Calculations on Ca2Ir2Sn (Immm) with r2SCAN meta-GGA yield an energy above hull of 51 meV/atom, a cohesive energy of 4.94 eV/atom, a states at Fermi level of 0.43 per eV per atom, an unenhanced Sommerfeld coefficient of 5.05 mJ/(mol K²), a density of 8.74 g/cm³ and a formation energy with spin-orbit coupling of -0.589 eV/atom.
With PBEsol+DMFT, we obtain for tetragonal Al5Ir4Nb (P4/mmm) an electronic heat capacity coefficient γ of 6.08 mJ/(mol K²).
Calculations on orthorhombic PtRhBa2 (Amm2) with r2SCAN meta-GGA yield an energy above hull of 51 meV/atom, a cohesive energy of 4.31 eV/atom, a states at Fermi level of 0.50 per eV per atom, an unenhanced Sommerfeld coefficient of 4.72 mJ/(mol K²), a density of 7.67 g/cm³ and a formation energy with spin-orbit coupling of -0.492 eV/atom.
Calculations on monoclinic Nb2YO6 (C2/m) with r2SCAN meta-GGA yield an energy above hull of 98 meV/atom, a cohesive energy of 6.92 eV/atom, a states at Fermi level of 0.17 per eV per atom, an unenhanced Sommerfeld coefficient of 3.51 mJ/(mol K²) and a density of 5.03 g/cm³.
Calculations on rhombohedral ThEuAs2 (R-3m) with r²SCAN+rVV10 yield an energy above hull of 0.0 meV/atom, a cohesive energy of 5.37 eV/atom, a states at Fermi level of 0.66 per eV per atom, an unenhanced Sommerfeld coefficient of 6.24 mJ/(mol K²), a density of 7.99 g/cm³ and a formation energy with spin-orbit coupling of -1.665 eV/atom.
With r2SCAN meta-GGA, we obtain for LaSiBO5 (P31) an isochoric heat capacity (50 K) of 17.6 J/(mol K), an isochoric heat capacity (100 K) of 48.0 J/(mol K), an isochoric heat capacity (200 K) of 92.8 J/(mol K), an isochoric heat capacity (298 K) of 123.2 J/(mol K), an isochoric heat capacity (600 K) of 170.4 J/(mol K) and an isochoric heat capacity (1000 K) of 187.2 J/(mol K).
Calculations on the (11-20) surface of Rh3NiGa2 (P-3m1) (6.3 Å film) with PBEsol+DMFT yield an electronic heat capacity coefficient γ of 26.760 mJ/(mol K²).
With r2SCAN meta-GGA, we obtain for VCoPt3 (C2/c) an energy above hull of 44 meV/atom, a cohesive energy of 5.68 eV/atom, a states at Fermi level of 0.71 per eV per atom, an unenhanced Sommerfeld coefficient of 8.40 mJ/(mol K²), a density of 16.33 g/cm³ and a formation energy with spin-orbit coupling of -0.378 eV/atom.
Calculations on orthorhombic MnGeO (Imm2) with r2SCAN meta-GGA yield a vibrational entropy (50 K) of 9.6 J/(mol K), a vibrational entropy (100 K) of 30.0 J/(mol K), a vibrational entropy (200 K) of 65.4 J/(mol K), a vibrational entropy (298 K) of 91.2 J/(mol K), a vibrational entropy (600 K) of 140.7 J/(mol K) and a vibrational entropy (1000 K) of 178.2 J/(mol K).
With r²SCAN+rVV10, we obtain for orthorhombic SnGeS2 (Pmc2_1) an isochoric heat capacity (50 K) of 34.0 J/(mol K), an isochoric heat capacity (100 K) of 63.6 J/(mol K), an isochoric heat capacity (200 K) of 87.2 J/(mol K), an isochoric heat capacity (298 K) of 93.6 J/(mol K), an isochoric heat capacity (600 K) of 98.0 J/(mol K) and an isochoric heat capacity (1000 K) of 99.2 J/(mol K).
With DFT (PBEsol), we obtain for orthorhombic SiO2 (Pna2_1) a lowest optical phonon at the zone centre (negative if imaginary) of 92.62 cm⁻¹, a mean linear thermal expansion coefficient at 300 K of 20.24 10⁻⁶/K, a mean Grüneisen parameter at 300 K of 0.601, a heat capacity at constant pressure at 300 K of 45.81 J/(mol K) and an entropy at 298.15 K of 46.47 J/(mol K). In experiments on SiO2 (P3121), the heat capacity is 44.4 J/(mol K) (298.15 K, evaluated compilation). In experiments on SiO2 (amorphous, fused silica), the linear thermal expansion coefficient is 0.55 10⁻⁶/K (mean). In experiments on SiO2 (phase not stated), the standard entropy is 41.8 J/(mol K) (298 K). In experiments on SiO2 (α, hexagonal, P3121), the Grüneisen parameter is 0.7 (high-temperature value, thermal expansion).
Calculations on tetragonal Mo4WNb3 (P4/mmm) with r2SCAN meta-GGA yield an energy above hull of 10 meV/atom, a cohesive energy of 6.34 eV/atom, a states at Fermi level of 0.52 per eV per atom, an unenhanced Sommerfeld coefficient of 9.76 mJ/(mol K²), a density of 10.68 g/cm³ and a formation energy with spin-orbit coupling of -0.109 eV/atom.
With r2SCAN meta-GGA, we obtain for monoclinic Al2CaO4 (P2_1/m) a vibrational entropy (50 K) of 1.4 J/(mol K), a vibrational entropy (100 K) of 11.2 J/(mol K), a vibrational entropy (200 K) of 49.0 J/(mol K), a vibrational entropy (298 K) of 89.6 J/(mol K), a vibrational entropy (600 K) of 188.3 J/(mol K) and a vibrational entropy (1000 K) of 272.3 J/(mol K). Experiment gives Al2CaO4 (P21/c) a standard entropy of 114.2 J/(mol K) (298.15 K).
Calculations on WNi12In3 (P4/mmm) with r2SCAN meta-GGA yield an energy above hull of 38 meV/atom, a cohesive energy of 4.50 eV/atom, a states at Fermi level of 0.41 per eV per atom, an unenhanced Sommerfeld coefficient of 15.7 mJ/(mol K²), a density of 10.37 g/cm³ and a formation energy with spin-orbit coupling of -0.065 eV/atom.
Calculations on Li2CuSn (F-43m) with DFT (PBEsol) yield a lowest optical phonon at the zone centre (negative if imaginary) of 143.0 cm⁻¹, a mean linear thermal expansion coefficient at 300 K of 21.75 10⁻⁶/K, a mean Grüneisen parameter at 300 K of 1.550, a heat capacity at constant pressure at 300 K of 92.16 J/(mol K) and an entropy at 298.15 K of 116.72 J/(mol K).
Calculations on tetragonal Y5Ca (P4/mmm) with r2SCAN meta-GGA yield an energy above hull of 58 meV/atom, a cohesive energy of 3.72 eV/atom, a states at Fermi level of 0.51 per eV per atom, an unenhanced Sommerfeld coefficient of 7.14 mJ/(mol K²) and a density of 3.84 g/cm³.
With PBEsol+DMFT, we obtain for RuPt (P4/mmm) an electronic heat capacity coefficient γ of 7.162 mJ/(mol K²).
Calculations on HfNb2Al4 (I4/mmm) with r2SCAN meta-GGA yield an energy above hull of 52 meV/atom, a cohesive energy of 5.21 eV/atom, a states at Fermi level of 0.23 per eV per atom, an unenhanced Sommerfeld coefficient of 3.85 mJ/(mol K²), a density of 6.45 g/cm³ and a formation energy with spin-orbit coupling of -0.414 eV/atom.
Calculations on orthorhombic Rh3InO6 (Cmmm) with r2SCAN meta-GGA yield an energy above hull of 9 meV/atom, a cohesive energy of 4.70 eV/atom, a states at Fermi level of 0.47 per eV per atom, an unenhanced Sommerfeld coefficient of 11.0 mJ/(mol K²) and a density of 7.65 g/cm³.
Calculations on BeSiSb2 (I-42d) with DFT (PBEsol) yield a lowest optical phonon at the zone centre (negative if imaginary) of 75.37 cm⁻¹, a mean linear thermal expansion coefficient at 300 K of 4.939 10⁻⁶/K, a mean Grüneisen parameter at 300 K of 0.633, a heat capacity at constant pressure at 300 K of 85.36 J/(mol K) and an entropy at 298.15 K of 114.52 J/(mol K).
Calculations on cubic BiNi4Sb12 (Im-3) with r2SCAN meta-GGA yield an energy above hull of 81 meV/atom, a cohesive energy of 3.08 eV/atom, a states at Fermi level of 0.58 per eV per atom, an unenhanced Sommerfeld coefficient of 23.5 mJ/(mol K²), a density of 7.97 g/cm³ and a formation energy with spin-orbit coupling of -0.062 eV/atom.
Calculations on monoclinic Al2InTiN4 (Pm) with PBEsol+DMFT yield an electronic heat capacity coefficient γ of 16.536 mJ/(mol K²).
With r²SCAN+rVV10, we obtain for tetragonal SnAl2Te (I-42d) a vibrational entropy (50 K) of 21.2 J/(mol K), a vibrational entropy (100 K) of 52.8 J/(mol K), a vibrational entropy (200 K) of 103.2 J/(mol K), a vibrational entropy (298 K) of 138.4 J/(mol K), a vibrational entropy (600 K) of 204.8 J/(mol K) and a vibrational entropy (1000 K) of 255.2 J/(mol K).
Calculations on co-substituted Ni3Al4 (Co on 5/24 Ni sites, Sn on 3/32 Al sites) with r2SCAN meta-GGA yield a volume change on forming from the elements of -6.97 %, a heat of formation of -0.563 eV/atom and an energy above competing phases of 0.039 eV/atom.